{"compound": "trigonal Ag3ZrY2", "space_group": "P-3m1, No. 164", "method": "DFT (r2SCAN)", "density of electronic states g(E) within roughly 0.2 eV on either side of the Fermi level [states/eV per atom]": 1.114, "Drude plasma energy ħω_p averaged over directions [eV]": 3.595, "unscreened plasma energy in the basal plane [eV]": 3.731, "bare c-axis plasma frequency ωp,c [eV]": 3.307, "direction-averaged ρλ [10⁻¹⁶ Ω m²]": 12.85, "bulk resistivity × MFP, basal plane [10⁻¹⁶ Ω m²]": 12.15}
{"compound": "tetragonal Ir2SrB2N", "space_group": "I4/mmm, No. 139", "system": "at p = 5 GPa", "method": "DFT-PBEsol", "lowest zone-center optical phonon frequency (negative if imaginary) [cm-1]": 125.0}
{"compound": "monoclinic Mn4As3", "space_group": "C2/m, No. 12", "method": "DFT (r2SCAN)", "remark": "metallic, and in good metals electrons carry most of the heat", "K/G": 1.74, "longitudinal sound velocity vL [km s⁻¹]": 4.33, "transverse sound velocity [km s⁻¹]": 2.47, "vm [km s⁻¹]": 2.75, "Debye temperature (ΘD) [K]": 317, "minimum lattice contribution to the thermal conductivity [W/mK]": 0.78}
{"compound": "tetragonal AgEuSeF", "space_group": "P4/nmm, No. 129", "method": "DFT (r2SCAN)", "magnetisation μ0M [T]": 1.03, "spin polarization P at the Fermi energy [%]": 91}
{"compound": "La2ThRe2N6", "space_group": "I4/mmm", "method": "DFT (r2SCAN)", "NN Re–N separation [Å]": 1.97, "NN La–N separation [Å]": 2.35, "NN Th–N separation [Å]": 2.58}
{"compound": "cubic Sc4P3S", "space_group": "Pm-3m, No. 221", "method": "DFT-PBEsol", "vL (polycrystal) [km s⁻¹]": 7.556, "transverse elastic wave velocity in the polycrystal [km s⁻¹]": 4.492, "Debye temperature from elastic constants [K]": 567.4}
{"compound": "orthorhombic Cd3Gd2Ba4S10", "space_group": "Cmc21, No. 36", "method": "r2SCAN+rVV10", "shear modulus μ [GPa]": 24.6, "elastic modulus [GPa]": 63.6, "Poisson's ratio ν": 0.30, "density [g cm⁻³]": 5.07, "B [GPa]": 51.3, "universal anisotropy index (5G_V/GR + KV/KR − 6)": 0.36}
{"compound": "A15 AuV3", "space_group": "Pm-3n, No. 223", "system": "(110)-plane biaxial strain: +0.8%", "method": "PET-MAD-S 1.6 (machine-learned potential)", "V/N [Å³ per atom]": 14.3, "measured": "unstrained AuV3 (Pm-3m): volume 15.57 Å³/atom (diffraction)"}
{"compound": "AgCrZrS4", "space_group": "Imma", "method": "DFT (r2SCAN)", "root-mean-square displacement of Ag along one axis at 298 K [Å]": 0.124, "root-mean-square displacement of Cr along one axis at 298 K [Å]": 0.087, "root-mean-square displacement of Zr along one axis at 298 K [Å]": 0.122, "root-mean-square displacement of S along one axis at 298 K [Å]": 0.098}
{"compound": "orthorhombic Ir2PdHgO6", "space_group": "Cmmm, No. 65", "method": "DFT (r2SCAN)", "enthalpy of formation [eV atom⁻¹]": -0.74}
{"compound": "In0.125Ga0.875N/In0.25Ga0.75N on In0.3125Al0.6875N(0001)", "method": "HSE06 with spin–orbit coupling", "remark": "this method failed a lab check: barrier for holes", "valence band offset Ev(first layer) − Ev(second layer) [eV]": -0.108}
{"compound": "tetragonal TiCu2Rb2S4", "space_group": "P42/mcm, No. 132", "system": "Co substituting for Cu, Δμ at the growth limit of lowest defect ΔHf", "method": "r2SCAN with HSE06 band edges", "remark": "further charges may be stable", "formation energy (charge +1, Fermi level at VBM) [eV]": -0.81, "formation energy (charge 0, Fermi level at VBM) [eV]": 0.01, "formation energy (charge -1, Fermi level at VBM) [eV]": 2.59, "formation energy (charge -2, Fermi level at VBM) [eV]": 6.00}
{"compound": "cubic Al2V3C", "space_group": "P4132, No. 213", "method": "PBEsol+DMFT at 600 K with a fixed double counting, paramagnetic", "band gap of the paramagnetic state from DMFT [eV]": 0.0, "mass enhancement m*/m from DFT+DMFT": 1.20, "Sommerfeld coefficient γ per formula unit from DMFT [mJ/(mol K²)]": 8.7, "largest instantaneous local magnetic moment along one axis from DMFT [μ_B]": 1.81, "maximum single-axis long-lived local moment of the paramagnetic phase from DMFT [μ_B]": 0.10}
{"compound": "orthorhombic HfAg2BaSe4", "space_group": "I222, No. 23", "method": "r2SCAN+rVV10 shifted to the HSE06 gap", "real part of the refractive index for E ∥ a at 589 nm": 2.88, "real part of the refractive index for E ∥ b at 589 nm": 3.00, "RI at 589 nm (along c)": 2.90}
{"compound": "tetragonal PdNaPS4", "space_group": "I4/mcm, No. 140", "method": "DFT (r2SCAN)", "wavenumber ν̃ of the most intense IR line [cm-1]": 581, "infrared intensity IIR of the strongest IR-active phonon [km/mol]": 879, "total infrared absorption intensity [km/mol]": 1910, "highest LO frequency of the IR-active modes [cm-1]": 612}
{"compound": "monoclinic PaBa2Tl3O6", "space_group": "C2/m, No. 12", "method": "DFT (r2SCAN)", "V/N [Å³ per atom]": 20.3}
{"compound": "cubic caesium hexafluorocobaltate(IV)", "space_group": "Fm-3m, No. 225", "method": "r2SCAN+U", "calculated Eg (direct) [eV]": 2.31}
{"compound": "Zn (0001) coating on TiO2-terminated BaTiO3 (001)", "method": "r2SCAN+rVV10", "remark": "this method failed a lab check: a work of adhesion's change between two substrates", "ideal work of separation [J/m²]": 0.74, "adhesion work (no more than twice the surface energy of the metal) [J/m²]": 0.74}
{"compound": "F-43m GaN(100) on P212121 BeO2H2(001)", "method": "r2SCAN+rVV10 with HSE06 band edges", "valence band offset Ev(film) − Ev(substrate) [eV]": 2.23, "conduction band offset Ec(film) − Ec(substrate) [eV]": -2.37}
{"compound": "ZrTi2O6", "space_group": "Cm", "system": "at 5 GPa", "method": "DFT (r2SCAN)", "V/N [Å³ per atom]": 11.3}
{"compound": "HgZn2In2I6", "space_group": "P-1", "method": "r2SCAN+rVV10", "calculated bandgap [eV]": 1.97}
{"compound": "tetragonal TaAu3Te4", "space_group": "P-42m, No. 111", "system": "(001)-plane biaxial strain: +1%", "method": "DFT (r2SCAN)", "unit cell dimension a [Å]": 6.228, "c [Å]": 6.031, "density [g cm⁻³]": 9.103, "mean NN distance [Å]": 2.720, "shortest Ta nearest-neighbour distance [Å]": 2.656, "longest Ta bond length in the first coordination shell [Å]": 3.015}
{"compound": "Na2PbPuS4", "space_group": "P2/m", "method": "hybrid DFT (HSE06)", "calculated bandgap [eV]": 0.82}
{"compound": "monoclinic MoVSb4", "space_group": "Cm, No. 8", "method": "DFT (r2SCAN)", "ρλ along the worst axis [×10⁻¹⁶ Ω m²]": 111}
{"compound": "orthorhombic GaPdY", "space_group": "Pnma, No. 62", "method": "DFT (r2SCAN)", "NN Pd–Ga separation [Å]": 2.58, "NN Y–Pd separation [Å]": 2.93}
{"compound": "monoclinic V2ZrS2Se4", "space_group": "C2/m, No. 12", "method": "r2SCAN+rVV10", "lowest zone-center optical phonon frequency (negative if imaginary) [cm-1]": 66.26}
{"compound": "Sc2Pt4AlSn", "space_group": "Amm2", "method": "DFT (r2SCAN)", "optical dielectric constant (real part, 633 nm)": 1.9, "dielectric loss factor ε″ at 633 nm wavelength": 22}
{"compound": "monoclinic ZnSr2TeO6", "space_group": "C2/m, No. 12", "method": "DFT (r2SCAN)", "% change in a per 1% change in cell volume": 0.33, "percent change in lattice parameter b per 1% change in volume": 0.35, "percent change in lattice parameter c per 1% change in volume": 0.30}
{"compound": "Y5ScGa2O2", "space_group": "Amm2", "method": "DFT (r2SCAN)", "density of electronic states g(E) within roughly 0.2 eV on either side of the Fermi level [states/eV per atom]": 0.676}
{"compound": "tetragonal Pt2RuNb", "space_group": "P4/mmm, No. 123", "method": "DFT (r2SCAN)", "density of electronic states g(E) within roughly 0.4 eV on either side of the Fermi level [states/eV per atom]": 0.556}
{"compound": "Pt2ZnAl", "space_group": "I4/mmm", "method": "DFT (r2SCAN)", "D(EF) [per eV per atom]": 0.20}
{"compound": "LiBaMnS3", "space_group": "P21/m", "method": "hybrid DFT (HSE06)", "calculated bandgap [eV]": 1.19}